DFT results

formula & symmetry & case & functional & remark & result & expt. \\
\hline
In$_2$Nb$_5$ & #12 & - & DFT-r2SCAN & - & nearest neighbours (Nb–Nb) 2.77 Å; nearest neighbours (Nb–In) 2.95 Å & - \\
P6$_3$/mmc CuS(0001)/C2/c BiVO$_4$(110) stack & - & - & r2SCAN+rVV10 & - & shortest distance across 2.05 Å & - \\
L10 iron platinum & - & - & OFR2 & - & density of states within about 0.2 eV of the Fermi level 0.609 states/eV per atom; mean Fermi velocity 5.318 10⁵ m/s; spin polarisation near the Fermi level -39.22 %; largest spin moment on one atom 2.965 μB & ordered moment 2.8 μB (for Fe, by neutron diffraction, on a bulk sample) \\
Mg3Ru3Ga2B & P-62m & - & DFT-r2SCAN & - & interband ε2 (0.5 eV) 44; interband ε2 (0.75 eV) 54; interband ε2 (1 eV) 33; interband ε2 (1.25 eV) 20; interband ε2 (1.5 eV) 20; interband ε2 (2 eV) 17 & - \\
AlRu$_2$Sc$_2$ & #71 & +0.8% biaxial strain in the (001) plane & DFT-r2SCAN & - & longest distance from Al to its first shell of neighbours 2.561 Å; strain normal to the (001) plane -0.753 % & - \\
TaIr2Cu & I4/mmm & - & DFT-r2SCAN & - & volume 14.4 Å³ per atom & - \\
CsScTe$_2$ & #166 & - & r2SCAN+rVV10 & - & electron mass (in the ab plane) 0.52 m_e; electron mass (along c) 0.78 m_e & - \\
In$_2$La$_5$ & #72 & - & r2SCAN+rVV10 & the magnetic order is undecided & magnetic moment 0.04 μB per atom & - \\
Cl$_{10}$ORb$_3$Sb$_2$ & #139 & - & r2SCAN+rVV10 & - & mean Bader basin volume (Rb) 27.2 Å³; mean Bader basin volume (Sb) 12.9 Å³; mean Bader basin volume (O) 17.2 Å³; mean Bader basin volume (Cl) 31.3 Å³ & - \\
PdCu$_3$ on GaP(110) & - & - & DFT-r2SCAN & - & interface energy 0.68 J/m² & - \\
AlScSi$_2$ & #164 & - & N12 & - & formation energy -0.48 eV per atom & - \\
P4/mbm V$_3$B$_2$(100)/R$\bar{3}$m Bi$_2$Te$_3$(0001) stack & - & - & r2SCAN+rVV10 & - & shortest distance across 2.23 Å & - \\
Li4RuH6 & R-3c & - & DFT-r2SCAN & - & r2SCAN gap without the coupling 2.83 eV & - \\
Hf$_2$In$_5$Mg & #55 & - & DFT-r2SCAN & - & reflectance (450 nm) 56 %; reflectance (550 nm) 58 %; reflectance (633 nm) 55 %; reflectance (650 nm) 54 % & - \\
Al$_5$Rh$_4$Zr & #123 & - & DFT-r2SCAN & - & shear modulus 100 GPa; Young's modulus 253 GPa; Poisson ratio 0.27; density 7.39 g/cm³; hydrostatic bulk modulus 179 GPa; universal anisotropy index 0.25 & - \\
WSi$_2$(110)/PtTe$_2$ monolayer & - & - & r2SCAN+rVV10 & - & unrelaxed work of separation 1.39 J/m²; spacing 2.63 Å; work function of the contact 4.26 eV & - \\
β-beryllia & - & Cu$_{Be}$, in the growth that favours it most & r2SCAN with HSE06 band edges & further charges may be stable & formation energy with Fermi level in mid gap 1.63 eV & - \\
Y3BiO3 & C2/m & Cl on O's site, site 4i at 0.06 0 0.19, in the growth that favours it most & r2SCAN with HSE06 band edges & - & formation energy with Fermi level in mid gap 1.29 eV & - \\
Ni$_4$Sb$_3$Se$_5$ & #146 & - & r2SCAN+rVV10 & - & shear modulus 53 GPa; Young's modulus 137 GPa & - \\
Al6PAs4Sb & P3m1 & - & DFT-PBEsol & - & formation energy -0.37 eV per atom & - \\
CsHgKS$_2$ & #67 & - & r2SCAN+rVV10 shifted to the HSE06 gap & - & refractive index at long wavelengths 2.01; electronic permittivity 4.05; refractive index at 589 nm 2.11; birefringence at long wavelengths 0.241; birefringence at 589 nm 0.289; Abbe number 14 & - \\
Cu$_2$NiO$_7$Sr$_2$Y & #46 & - & r2SCAN+U & - & elastic constant (C44) 65.7 GPa; elastic constant (C55) 48.3 GPa; elastic constant (C66) 51.0 GPa & - \\
BiCa$_5$P$_2$ & #140 & - & r2SCAN+rVV10 & - & electrons outside the atoms per formula unit 0.42 & - \\
C11H10ClNO3 & P21 & - & r2SCAN + spin-orbit coupling & - & valence spin splitting 1 meV; conduction spin splitting 0.00 meV & - \\